Calculations on the RhCoAs2 (010) surface (P21/m) (t_film = 3.5 Å) with PBEsol+DMFT yield an electronic heat capacity coefficient of 11.056 mJ/(mol K²). With r2SCAN+rVV10, we obtain for Eu3InP3 (Pnma) an energy above the ground-state hull of 20 meV/atom, a cohesive energy per atom of 4.13 eV per atom, a D(EF) of 0.23 per eV per atom, a Sommerfeld constant without mass enhancement of 3.78 mJ/(mol K²) and a theoretical density of 6.23 g cm⁻³. When it is measured, the density is 6.018 g/cm³ (orthorhombic, single crystal, X-ray density from lattice parameters). With r2SCAN, we obtain for RhFe8Nb3 (P3m1) an energy above the ground-state hull of 62 meV/atom, a cohesive energy per atom of 5.21 eV per atom, a D(EF) of 1.04 per eV per atom, a Sommerfeld constant without mass enhancement of 29.4 mJ/(mol K²) and a theoretical density of 8.59 g cm⁻³. Calculations on Hf2N2Se (P63/mmc) with r2SCAN yield an entropy of lattice vibrations at 50 K of 9.0 J/(mol K), an entropy of lattice vibrations at 100 K of 35.5 J/(mol K), an entropy of lattice vibrations at 200 K of 83.0 J/(mol K), an entropy of lattice vibrations at 298 K of 119.5 J/(mol K), an entropy of lattice vibrations at 600 K of 196.0 J/(mol K) and an entropy of lattice vibrations at 1000 K of 257.5 J/(mol K). With r2SCAN+rVV10, we obtain for HgC4N2H4Cl2 (C2/m) a heat capacity at 50 K and constant volume of 56 J/(mol K), a heat capacity at 100 K and constant volume of 98 J/(mol K), a heat capacity at 200 K and constant volume of 131 J/(mol K), a heat capacity at 298 K and constant volume of 159 J/(mol K), a heat capacity at 600 K and constant volume of 225 J/(mol K) and a heat capacity at 1000 K and constant volume of 268 J/(mol K). Calculations on Sn6PtNi2 (P-31m) with r2SCAN yield an energy above the ground-state hull of 121 meV/atom, a cohesive energy per atom of 3.96 eV per atom, a D(EF) of 0.48 per eV per atom, a Sommerfeld constant without mass enhancement of 10.26 mJ/(mol K²), a theoretical density of 8.45 g cm⁻³ and an E_form (SOC) of -0.110 eV per atom. With r2SCAN+rVV10, we obtain for glassy S0.49Se0.33Ga0.18 (remark: a learned potential made the glass) a phonon contribution to the entropy at 300 K of 4.29 k_B per atom and a vibrational zero-point energy of 35.5 meV/atom. With PBEsol+DMFT, we obtain for Fe2ErSi2 (I4/mmm) an electronic heat capacity coefficient of 15.985 mJ/(mol K²). Calculations on Nb4Ge3 (Pbam) with PET-MAD, harmonic, at constant volume, on a structure that the potential relaxed and DFT didn't yield a constant-volume heat capacity CV at 298 K (MLIP, harmonic approximation) of 163.1 J/(mol K). Calculations on V6AuAs (Pm-3) with r2SCAN yield an energy above the ground-state hull of 37 meV/atom, a cohesive energy per atom of 4.58 eV per atom, a D(EF) of 0.52 per eV per atom, a Sommerfeld constant without mass enhancement of 9.84 mJ/(mol K²), a theoretical density of 8.49 g cm⁻³ and an E_form (SOC) of -0.306 eV per atom. Calculations on In2NiPd (Fm-3m) with r2SCAN yield a lowest Γ-point phonon frequency excluding acoustic modes (imaginary reported as negative) of 96.57 cm-1, a mean linear thermal expansivity at 300 K of 18.91 ×10⁻⁶ K⁻¹, a Gruneisen gamma at 300 K of 3.084, an isobaric heat capacity Cp at T = 300 K of 103.24 J/(mol K) and an absolute entropy at 298.15 K of 172.20 J/(mol K). With PBEsol+DMFT, we obtain for A15 IrTi3 (Pm-3n) (under uniaxial strain of +0.75% in the [110] direction) an electronic heat capacity coefficient of 13.680 mJ/(mol K²). Experimentally, IrTi3 (Pm-3n) has a Sommerfeld coefficient of 22.48 mJ/(mol K²) (from the heat capacity, on a polycrystal). Calculations on Sn2Ru (I4/mcm) with r2SCAN yield a heat capacity at 50 K and constant volume of 30.6 J/(mol K), a heat capacity at 100 K and constant volume of 56.7 J/(mol K), a heat capacity at 200 K and constant volume of 69.3 J/(mol K), a heat capacity at 298 K and constant volume of 72.3 J/(mol K), a heat capacity at 600 K and constant volume of 74.1 J/(mol K) and a heat capacity at 1000 K and constant volume of 74.7 J/(mol K). With r2SCAN, we obtain for BaRuTeO6 (P312) a heat capacity at 50 K and constant volume of 34.2 J/(mol K), a heat capacity at 100 K and constant volume of 74.7 J/(mol K), a heat capacity at 200 K and constant volume of 135.0 J/(mol K), a heat capacity at 298 K and constant volume of 170.1 J/(mol K), a heat capacity at 600 K and constant volume of 207.9 J/(mol K) and a heat capacity at 1000 K and constant volume of 217.8 J/(mol K). Calculations on Bi3La6Te2Se (C2/m) with r2SCAN+rVV10 yield an energy above the ground-state hull of 22 meV/atom, a cohesive energy per atom of 5.04 eV per atom, a D(EF) of 0.45 per eV per atom, a Sommerfeld constant without mass enhancement of 12.6 mJ/(mol K²), a theoretical density of 7.28 g cm⁻³ and an E_form (SOC) of -1.635 eV per atom. Calculations on TiHf2CN2 (I4/mmm) (in the unit cell of Hf2ZrCN2) with PBEsol+DMFT yield an electronic heat capacity coefficient of 4.554 mJ/(mol K²).